Simulation summary

r2SCAN gives triclinic La3Te4O10Cl5 (P-1, no. 2) an E_hull of 0.0 meV/atom, a cohesive energy of 4.61 eV atom⁻¹, a mass per unit volume of 4.84 g/cm³ and a SOC-corrected formation energy of -2.069 eV atom⁻¹.

r2SCAN gives triclinic Cs4NaPbNS3 (P-1, no. 2) a mean atomic volume of 37 Å^3/atom.

r2SCAN gives MgVN2 (P2/c) a formation energy of -1.2 eV atom⁻¹.

r2SCAN gives NiCu5Zn6 (Cmmm) a density of states at the Fermi energy of 0.28 per eV per atom.

r2SCAN predicts that tetragonal indium orthophosphate (I41/amd, no. 141) (at 300 kelvin) has a lattice thermal conductivity along the a axis of 7.0 W/m-K, a b-axis lattice thermal conductivity of 7.0 W/m-K and a lattice thermal conductivity along the c axis of 9.4 W/m-K.

DD-PBE0 predicts that zinc-blende cadmium monosulfide (under biaxial strain of +1% in the (110) plane) has a theoretical bandgap energy of 2.0 eV. Experiment gives unstrained CdS (F-43m) a band gap of 2.5 eV.

r2SCAN gives L12 Pt3In (Pm-3m) (+0.75% uniaxial strain along [111]) a cell length a of 4.018 angstrom, a mass per unit volume of 17.92 g/cm³, a mean distance to the closest neighbouring atom of 2.832 angstrom, a minimum distance from In to its nearest neighbors of 2.832 angstrom, a maximum first-shell In–neighbour separation r_max of 2.850 angstrom and an average transverse strain of -0.236 %. In experiments on unstrained Pt3In (Pm-3m), a = 3.988 Å (diffraction). In experiments on unstrained Pt3In (yixunite, Pm-3m), the density is 18.33 g/cm³ (given as specific gravity).

r²SCAN+rVV10 with HSE06 band edges gives a Mg substitutional on Tb in orthorhombic strontium terbium aluminum selenide Sr2TbAlSe5 (Cmc21, no. 36) (under the most favorable growth conditions for the defect) a defect formation energy at mid-gap of 0.21 eV.